Computed values

Cs2 Po1 (Fm$\bar{3}$m, #225) was studied in r²SCAN, where its volume equals 63.8 Å³ per atom.

calcium thiocyanate (P$\bar{4}$2$_1$m, #113) (gap: HSE06, wavelength: 546, thickness: 500) was studied in r2SCAN with independent particles and HSE06's gap, at 546 nm, where its refractive index at 546 nm, if that lies below the direct gap equals 2.05 and its birefringence at 546 nm, if that lies below the direct gap equals 0.837.

Within rev-vdW-DF2, Br1 F1 Rb3 (P3m1, #156) is found to have a formation energy of -1.76 eV per atom.

CdZnSSe (P3m1) was studied in WC, where its volume equals 23.8 Å³ per atom.

Li2 Se3 Sn1 (R$\bar{3}$, #148) was studied in r2SCAN+rVV10, where its density equals 4.95 g/cm³ and its cohesive energy equals 3.40 eV/atom. When Li2 Se3 Sn1 (monoclinic) is measured, the density is 4.078 g/cm³ (single crystal, calculated from X-ray cell).

Within r²SCAN, shcherbinaite (divanadium pentoxide) is found to have an electronic permittivity by r2SCAN of 5.26. In experiments on V2O5 (Pmmn), the electronic permittivity is 4.

H1 Li1 Pt3 Zn2 (P4/mmm, #123) was studied in PBEsol, where its phonon-limited resistivity at 300 K along the best direction equals 3.12 μΩ cm, its ratio of the highest to the lowest resistivity by direction equals 1.53, its phonon-limited resistivity at 77 K by Ziman's formula equals 0.71 μΩ cm, its rise of the phonon-limited resistivity with temperature at 300 K equals 0.40 % per K, its Drude lifetime of the electrons at 300 K equals 24.5 fs and its plasma energy in PBEsol equals 7.01 eV.

Ba2 O2 Sr1 (P$\bar{3}$m1, #164) was studied in r²SCAN, where its calculated band gap equals 0.00 eV.

Within r2SCAN+rVV10, mercury polonide (P6$_3$/mmc, #194) is found to have a net magnetic moment of 0.00 μB per atom.

Within r²SCAN, KEu2Ta3O10 (P4/mmm) (remark: the magnetic order is undecided) is found to have a largest atomic moment of 6.67 μB, a magnetisation of 0.69 T, a size of the spin polarisation at Fermi level of 86 % and a lead of parallel spins over the best other order of -1 meV per magnetic atom.

Within HSE06, half-Heusler ZrPtSn is found to have a calculated least direct gap of 2.15 eV.

Within r²SCAN, Cs3RbO2 (Pm) is found to have a density of 4.54 g/cm³, an energy above competing phases of 55 meV/atom and a cohesive energy of 2.46 eV/atom.

sodium borofluoride (Pmn2$_1$, #31) was studied in r²SCAN, where its formation energy equals -3.17 eV per atom. Measurements on NaBF4 (Cmcm) find a formation enthalpy of -1844 kJ/mol (298.15 K, National Bureau of Standards critical evaluation of thermochemical measurements).

A 2D form of S1 Se1 Ti1 (two monolayers in the same orientation, sulfur above selenium) was studied in PBE+D3(BJ), where its density of states within about 0.2 eV of the Fermi level equals 0.245 states/eV per atom and its binding energy of the two layers equals 0.347 J/m².

Within HSE06+D3, Hg2 Pb1 S2 Se1 (C2, #5) is found to have a calculated band gap of 1.72 eV.

Cu2 Ta1 Ti1 (P$\bar{6}$m2, #187) was studied in EAM (force field), where its lowest optical phonon at the zone centre (negative if imaginary) equals 55.94 cm⁻¹.

rutile-type iridium(IV) oxide (+1.2% equibiaxial strain in (001)) was studied in MACE-MPA-0 (machine-learned potential), where its energy relative to the unstrained cell equals 3.676 meV/atom and its mean in-plane stress, positive in tension equals 4.322 GPa.

H5 Mn1 Rb3 (I4/mcm, #140) was studied in r²SCAN, where its largest atomic moment equals 3.43 μB, its magnetisation equals 0.00 T and its lead of parallel spins over the best other order equals -13 meV per magnetic atom.

Ac3NS3 (Pmmn) was studied in r²SCAN, where its formation energy equals -2.18 eV per atom.

Pt1 Sn1 Te1 (Pca2$_1$, #29) was studied in HSE06, where its calculated least direct gap equals 0.38 eV.

Within BLYP+D3, a sheet of Zn2PBr (R3m) (1 layer) is found to have a cleavage energy of 0.45 J/m².

Within r²SCAN, orthorhombic zinc germanium dinitride (Pna2$_1$, #33) is found to have a calculated smallest direct gap of 2.105 eV. In experiments on it, the band gap is 3.4 eV (vapor-liquid-solid grown, photoluminescence).

hexagonal zinc monosulfide (P = 2.5 GPa) was studied in LDA, where its hole mass (harmonic mean over directions) equals 0.438 m_e. Experimentally, ZnS (P63mc) at ambient pressure has a hole mass of 0.49 m_e (in the basal plane, top).

Within r2SCAN with independent particles and HSE06's gap, at long wavelengths, Br2 F1 Rb1 (P4/mmm, #123) is found to have a long-wave birefringence by independent particles of 0.795 and a long-wave refractive index by independent particles of 1.83.